DFT results

r2SCAN gives BaCa2As2 (P-3m1) a ρ of 3.70 g cm⁻³, an energy relative to the most stable decomposition products of -54 meV/atom and an E_coh per atom of 3.81 eV per atom.
rev-vdW-DF2 gives SnI2Cl6 (No. 87) a mean atomic volume of 32 A^3/atom.
r2SCAN+D4 predicts that tetradymite-type Hf2PTe2 (R-3m) has a net spin moment of 0.0 μB/atom.
HSE06@PBE predicts that GeSiC2 (No. 115) (+1% (100) biaxial strain) has a calculated minimum vertical band gap of 2.594 eV.
r2SCAN predicts that MoV2 (Fd-3m) (on the lattice of TaV2) has an electron-phonon interaction constant lambda of 0.380 and a 300 K electron mean free path of 7.246 nm.
PBE gives Zr4C3N (Pm-3m) an incompressibility of 231 GPa.
PBE predicts that WC-type MoP (under 8 GPa pressure) has a mean atomic volume of 14 A^3/atom. As measured, MoP (P-6m2) at ambient pressure has a volume of 14.35 Å³/atom (diffraction).
r2SCAN+rVV10 predicts that Au5S2Br (No. 67) has a ρ of 9.63 g cm⁻³, an energy relative to the most stable decomposition products of 11 meV/atom and an E_coh per atom of 3.40 eV per atom.
PET-MAD, by classical dynamics gives KAg3S2 (No. 166) (element: Ag, temperature: 600, vacancies: 0) (remark: an upper limit) a log10 of the Ag tracer diffusivity (or its upper bound) at 600 K in the defect-free crystal from universal MLIP molecular dynamics of -7.83 cm²/s and a log ionic conductivity log₁₀ σ_Ag at 600 K, or its upper bound, from universal-potential MD simulations of the ideal crystal of -3.04 S/cm.
PET-OMat-S+D3(BJ) (machine-learned potential) gives a 2D sheet of InGaS2 (No. 164) (N = 3 layers) an energy of cleavage of 0.3 J/m^2.
r2SCAN predicts that G-phase Mn6Ni16Si7 has a ρ of 7.25 g cm⁻³.
LDA gives ScAlN2 (P-4m2) (on the lattice of GaAlN2) a me* of 0.56 m₀.
r2SCAN+U predicts that Ba2FeVO5 (No. 107) has a ρ of 5.88 g cm⁻³, an energy relative to the most stable decomposition products of 239 meV/atom and a Fermi-level density of states of 0.23 per eV per atom.
SevenNet-0 (machine-learned potential) predicts that NaAsCO (No. 160) (remark: doubtful: it relaxed to a cell whose proportions differ from the given one's by over 8%) has a formation energy per atom of -0.4 eV per atom.
r2SCAN predicts that MgZnO2 (No. 141) has a net spin moment of 0.0 μB/atom.
r2SCAN predicts that Pt2CuAl (No. 225) has a mean atomic volume of 14 A^3/atom.
r2SCAN gives CoRh2Zn (No. 123) a ρ of 10.41 g cm⁻³, an energy relative to the most stable decomposition products of -4 meV/atom, an E_coh per atom of 4.50 eV per atom and a Fermi-level density of states of 0.44 per eV per atom.
r2SCAN gives CaSc2O4 (No. 62) a calculated direct gap Eg^dir of 4.03 eV.
rSCAN gives TlSe (No. 194) a mean atomic volume of 33 A^3/atom. Experimentally, TlSe (I4/mcm) has a volume of 28.02 Å³/atom (diffraction).
PBEsol predicts that antifluorite Be2C (under 10 GPa pressure) has a cell parameter a of 4.246 Å, a ρ of 2.606 g cm⁻³, an average distance from each atom to its closest neighbor of 1.839 Å, a min. Be–1NN distance of 1.839 Å, a longest Be–neighbour distance in the first coordination sphere of 1.839 Å and a relative change in volume ΔV/V0 of -4.367 %. In experiments on Be2C (CaF2 type, Fm-3m) at ambient pressure, a = 4.34 Å. In experiments on Be2C (Fm-3m) at ambient pressure, the density is 2.42 g/cm³.
r2SCAN predicts that Zr2Tl3Ge2Te2 (No. 139) has an incompressibility of 46 GPa.
r2SCAN gives Co3MnS4 (No. 6) a net spin moment of 0.2 μB/atom.
SCAN predicts that InBNSb (No. 160) has a formation energy per atom of 0.1 eV per atom.
RPBE predicts that B substituting for Ge (B_Ge) in GeSiS4 (No. 82) (1/5 substitution) has a max. atomic spin moment ms of 0.109 μB.